At the DFT-PBEsol level, rock-salt gallium(III) nitride (GaN) shows a direction-averaged CLTE at 300 K of 12.85 10⁻⁶/K, an average Grüneisen parameter at 300 K of 2.513, a Cp (300 K) of 41.48 J/(mol K) and a S(298.15 K) of 40.14 J/(mol K). In the lab, GaN (2H, P63mc) shows a linear thermal expansion coefficient of 5.6 10⁻⁶/K. In the lab, GaN (P63mc) shows a heat capacity of 35.2 J/(mol K) and a standard entropy of 36.5 J/(mol K) (powder, 298 K, heat-capacity calorimetry).
According to PET-OMAD-S (machine-learned potential), hexagonal MgCa$_3$ (P6$_3$/mmc, no. 194) has a direction-averaged CLTE at 300 K of 24.85 10⁻⁶/K, an average Grüneisen parameter at 300 K of 1.302, a Cp (300 K) of 99.60 J/(mol K) and a S(298.15 K) of 161.44 J/(mol K).
According to DFT-PBEsol, HfNi2Si2 (Fmmm) has a direction-averaged CLTE at 300 K of 8.596 10⁻⁶/K, an average Grüneisen parameter at 300 K of 1.780, a Cp (300 K) of 111.55 J/(mol K) and a S(298.15 K) of 130.60 J/(mol K).
At the DFT-PBEsol level, cubic Mg$_3$NSb (Pm-3m, no. 221) shows a direction-averaged CLTE at 300 K of 13.77 10⁻⁶/K, an average Grüneisen parameter at 300 K of 1.574, a Cp (300 K) of 110.50 J/(mol K) and a S(298.15 K) of 124.80 J/(mol K).
At the DFT-r2SCAN level, trigonal strontium disilicide (SrSi2) (P-3m1, no. 164) shows a direction-averaged CLTE at 300 K of 10.64 10⁻⁶/K, an average Grüneisen parameter at 300 K of 1.146, a Cp (300 K) of 68.31 J/(mol K) and a S(298.15 K) of 85.74 J/(mol K).
According to DFT-PBEsol, alpha-cristobalite GeO2 (P41212) has a direction-averaged CLTE at 300 K of 15.07 10⁻⁶/K, an average Grüneisen parameter at 300 K of 0.414, a Cp (300 K) of 53.76 J/(mol K) and a S(298.15 K) of 60.72 J/(mol K). Measurements on GeO2 (amorphous) find a linear thermal expansion coefficient of 7.7 10⁻⁶/K and a Grüneisen parameter of 0.2 (293 K). Measurements on GeO2 (phase not stated) find a heat capacity of 52.1 J/(mol K) (298 K) and a standard entropy of 13.21 cal/(mol K) (298 K).
According to PET-OMAD-S (machine-learned potential), CaWO4 (I41/a) has a direction-averaged CLTE at 300 K of 9.962 10⁻⁶/K, an average Grüneisen parameter at 300 K of 0.985, a Cp (300 K) of 114.96 J/(mol K) and a S(298.15 K) of 131.52 J/(mol K). In the lab, CaWO4 (I41/a) shows a linear thermal expansion coefficient of 14.1 10⁻⁶/K (scheelite, polycrystal, 298 to 1123 K, dilatometry), a Grüneisen parameter of 1.13 (tetragonal, 295 K, Hill average of measured adiabatic single-crystal elastic constants), a heat capacity of 27.9 cal/(mol K) (single crystal, 292 to 322 K, constant value given for the temperature range) and a standard entropy of 30.2 cal/(mol K) (scheelite, 298 K).
According to PET-OMAD-S (machine-learned potential), cubic BeMg$_3$Se$_4$ (P-43m, no. 215) has a direction-averaged CLTE at 300 K of 6.328 10⁻⁶/K, an average Grüneisen parameter at 300 K of 0.624, a Cp (300 K) of 179.92 J/(mol K) and a S(298.15 K) of 243.68 J/(mol K).
At the DFT-PBEsol level, fergusonite yttrium niobate (YNbO4) (C2/c, no. 15) shows a direction-averaged CLTE at 300 K of 8.090 10⁻⁶/K, an average Grüneisen parameter at 300 K of 1.422, a Cp (300 K) of 115.14 J/(mol K) and a S(298.15 K) of 111.30 J/(mol K).
At the DFT-PBEsol level, orthorhombic BiGaO$_4$ (Cmmm, no. 65) shows a direction-averaged CLTE at 300 K of 5.383 10⁻⁶/K, an average Grüneisen parameter at 300 K of 0.960, a Cp (300 K) of 118.38 J/(mol K) and a S(298.15 K) of 126.60 J/(mol K).
According to DFT-PBEsol, cubic SrBrCl (F-43m, no. 216) has a direction-averaged CLTE at 300 K of 25.27 10⁻⁶/K, an average Grüneisen parameter at 300 K of 1.956, a Cp (300 K) of 76.14 J/(mol K) and a S(298.15 K) of 129.27 J/(mol K).
At the DFT-PBEsol level, cubic Mg$_3$CaTe$_4$ (Pm-3m, no. 221) shows a direction-averaged CLTE at 300 K of 19.90 10⁻⁶/K, an average Grüneisen parameter at 300 K of 1.911, a Cp (300 K) of 199.20 J/(mol K) and a S(298.15 K) of 329.44 J/(mol K).
At the DFT-r2SCAN level, LaO (Fm-3m) shows a direction-averaged CLTE at 300 K of 11.36 10⁻⁶/K, an average Grüneisen parameter at 300 K of 2.056, a Cp (300 K) of 46.88 J/(mol K) and a S(298.15 K) of 59.74 J/(mol K).
According to DFT-PBEsol, half-Heusler PtScSb has a direction-averaged CLTE at 300 K of 8.584 10⁻⁶/K, an average Grüneisen parameter at 300 K of 1.736, a Cp (300 K) of 71.67 J/(mol K) and a S(298.15 K) of 103.14 J/(mol K).
At the DFT-r2SCAN level, cubic Co$_2$SiGe$_3$ (Pn-3m, no. 224) shows a direction-averaged CLTE at 300 K of 12.62 10⁻⁶/K, an average Grüneisen parameter at 300 K of 1.956, a Cp (300 K) of 142.62 J/(mol K) and a S(298.15 K) of 174.42 J/(mol K).
According to PET-OMAD-S (machine-learned potential), rock-salt calcium selenide (CaSe) (Fm-3m, no. 225) has a direction-averaged CLTE at 300 K of 15.17 10⁻⁶/K, an average Grüneisen parameter at 300 K of 1.408, a Cp (300 K) of 48.56 J/(mol K) and a S(298.15 K) of 70.66 J/(mol K). In experiments on it, the heat capacity is 11.5 cal/(mol K) (298.15 K) and the standard entropy is 69.1 J/(mol K) (298 K).
According to DFT-PBEsol, CsCl-type HgLu has a direction-averaged CLTE at 300 K of 13.14 10⁻⁶/K, an average Grüneisen parameter at 300 K of 1.787, a Cp (300 K) of 51.38 J/(mol K) and a S(298.15 K) of 106.24 J/(mol K).
According to DFT-r2SCAN, monoclinic V$_2$CdCaO$_7$ (C2, no. 5) has a direction-averaged CLTE at 300 K of 2.939 10⁻⁶/K, an average Grüneisen parameter at 300 K of 0.342, a Cp (300 K) of 206.1 J/(mol K) and a S(298.15 K) of 236.4 J/(mol K).
At the DFT-PBEsol level, monoclinic YLa$_2$K$_3$Te$_6$ (C2/m, no. 12) shows a direction-averaged CLTE at 300 K of 18.34 10⁻⁶/K, an average Grüneisen parameter at 300 K of 1.366, a Cp (300 K) of 300.0 J/(mol K), a S(298.15 K) of 551.5 J/(mol K), an orientationally averaged electronic relative permittivity ε$_r$,∞ of 6.667 and a directionally averaged long-wavelength refractive index of 2.582.
At the DFT-PBEsol level, A15 Mo3Pt (Pm-3n) shows a direction-averaged CLTE at 300 K of 6.723 10⁻⁶/K, an average Grüneisen parameter at 300 K of 2.213, a Cp (300 K) of 98.44 J/(mol K) and a S(298.15 K) of 137.04 J/(mol K).
According to PET-OMAD-S (machine-learned potential), NiO (P42/mmc) has a direction-averaged CLTE at 300 K of 6.444 10⁻⁶/K, an average Grüneisen parameter at 300 K of 1.178, a Cp (300 K) of 36.44 J/(mol K) and a S(298.15 K) of 32.46 J/(mol K). When NiO (Fm-3m) is measured, the linear thermal expansion coefficient is 9.98 10⁻⁶/K (298 K, provisionally recommended instantaneous coefficient) and the standard entropy is 9.1 cal/(mol K) (298 K, nonstoichiometric compound). When NiO (trigonal, R-3m) is measured, the Grüneisen parameter is 1.391 (single crystal, 296 K, ultrasonic pulse). When NiO (α) is measured, the heat capacity is 44.32 J/(mol K) (298.15 K).
According to DFT-r2SCAN, cubic Hf$_3$CuN$_4$ (Pm-3m, no. 221) has a direction-averaged CLTE at 300 K of 7.558 10⁻⁶/K, an average Grüneisen parameter at 300 K of 2.069, a Cp (300 K) of 164.00 J/(mol K) and a S(298.15 K) of 187.52 J/(mol K).
At the DFT-PBEsol level, cubic RhNb$_3$ (Pm-3n, no. 223) shows a direction-averaged CLTE at 300 K of 5.659 10⁻⁶/K, an average Grüneisen parameter at 300 K of 1.544, a Cp (300 K) of 97.64 J/(mol K) and a S(298.15 K) of 133.72 J/(mol K).
According to DFT-r2SCAN, B1 magnesium sulphide (MgS) has a direction-averaged CLTE at 300 K of 14.92 10⁻⁶/K, an average Grüneisen parameter at 300 K of 1.700, a Cp (300 K) of 45.90 J/(mol K) and a S(298.15 K) of 49.68 J/(mol K). Experimentally, MgS (Fm-3m) has a linear thermal expansion coefficient of 14.6 10⁻⁶/K (cubic), a heat capacity of 45.6 J/(mol K) (298.15 K, evaluated compilation) and a standard entropy of 50.3 J/(mol K) (cubic, 298 K).
At the PET-OMAD-S (machine-learned potential) level, CuAgGa2O4 (P2/m) shows a direction-averaged CLTE at 300 K of 7.908 10⁻⁶/K, an average Grüneisen parameter at 300 K of 1.216, a Cp (300 K) of 160.08 J/(mol K) and a S(298.15 K) of 182.56 J/(mol K).
According to PET-OMAD-S (machine-learned potential), thortveitite (Sc2Si2O7) (C2/m) has a direction-averaged CLTE at 300 K of 1.777 10⁻⁶/K, an average Grüneisen parameter at 300 K of 0.351, a Cp (300 K) of 186.2 J/(mol K) and a S(298.15 K) of 167.4 J/(mol K). In experiments on it, the linear thermal expansion coefficient is 5.4 10⁻⁶/K (polycrystal, 295 to 1523 K, dilatometry up to 1250 °C).
According to PET-OMAD-S (machine-learned potential), RuAl (P4/mmm) has a direction-averaged CLTE at 300 K of 8.223 10⁻⁶/K, an average Grüneisen parameter at 300 K of 1.802, a Cp (300 K) of 44.98 J/(mol K) and a S(298.15 K) of 51.18 J/(mol K).
At the DFT-PBEsol level, monoclinic Mg$_4$SrBaAs$_4$ (C2/m, no. 12) shows a direction-averaged CLTE at 300 K of 13.19 10⁻⁶/K, an average Grüneisen parameter at 300 K of 1.296, a Cp (300 K) of 238.0 J/(mol K) and a S(298.15 K) of 336.3 J/(mol K).
According to DFT-r2SCAN, RuPd3Al4 (Im-3m) has a direction-averaged CLTE at 300 K of 10.66 10⁻⁶/K, an average Grüneisen parameter at 300 K of 2.171, a Cp (300 K) of 188.00 J/(mol K) and a S(298.15 K) of 231.36 J/(mol K).
According to DFT-r2SCAN, A15 Mo$_3$Ge has a direction-averaged CLTE at 300 K of 6.393 10⁻⁶/K, an average Grüneisen parameter at 300 K of 1.881, a Cp (300 K) of 94.64 J/(mol K) and a S(298.15 K) of 114.32 J/(mol K).
According to PET-OMAD-S (machine-learned potential), rhombohedral ZrMgN$_2$ (R-3m, no. 166) has a direction-averaged CLTE at 300 K of 9.626 10⁻⁶/K, an average Grüneisen parameter at 300 K of 1.887, a Cp (300 K) of 77.52 J/(mol K) and a S(298.15 K) of 66.80 J/(mol K).
At the DFT-r2SCAN level, rock-salt thorium mononitride (ThN) shows a direction-averaged CLTE at 300 K of 6.511 10⁻⁶/K, an average Grüneisen parameter at 300 K of 1.676, a Cp (300 K) of 45.78 J/(mol K) and a S(298.15 K) of 58.86 J/(mol K). In experiments on ThN (Fm-3m), the linear thermal expansion coefficient is 7.38 10⁻⁶/K (rock salt), the heat capacity is 45.2 J/(mol K) (298 K) and the standard entropy is 56.07 J/(mol K) (298 K).